Compound	Symmetry	Case	Theory	Result	lab value
hexagonal close-packed Ti	-	(0001) biaxial strain, ε_∥ = +1.6%, ε_⊥ = 0	GFN1-xTB (tight binding)	lowest ω_opt(Γ) (< 0 if imaginary) 151.2 cm⁻¹	-
Hf1 Ni1 Si1	#216	-	PBEsol	lowest ω_opt(Γ) (< 0 if imaginary) 245.4 cm⁻¹; refractive index difference n_e − n_o 0.000	-
TiAgAl2	I-4m2	-	r2SCAN	lowest ω_opt(Γ) (< 0 if imaginary) 156.5 cm⁻¹	-
Hf1 N2 Zr1	#123	-	PBE	lowest ω_opt(Γ) (< 0 if imaginary) 171.9 cm⁻¹	-
hcp Re	-	-	PBEsol	lowest ω_opt(Γ) (< 0 if imaginary) 91.75 cm⁻¹; phonon resistivity ρ_ph perpendicular to c at room temperature 14.25 uOhm cm; phonon resistivity ρ_ph parallel to c at room temperature 10.05 uOhm cm; electron-phonon interaction constant lambda 0.676; mean free path of electrons at room temperature 5.511 nm	resistivity 17.5 μΩ cm (single crystal, in the basal plane, 275 K), resistivity 17.63 μΩ cm (hcp, single crystal, along c, 300 K), electron–phonon coupling constant 0.46 (by McMillan's formula, McMillan formula from Tc and Debye temperature)
Mo2 W1	#139	-	PBEsol	lowest ω_opt(Γ) (< 0 if imaginary) 161.8 cm⁻¹; phonon resistivity ρ_ph perpendicular to c at room temperature 5.683 uOhm cm; phonon resistivity ρ_ph parallel to c at room temperature 5.807 uOhm cm; electron-phonon interaction constant lambda 0.377; mean free path of electrons at room temperature 13.32 nm	-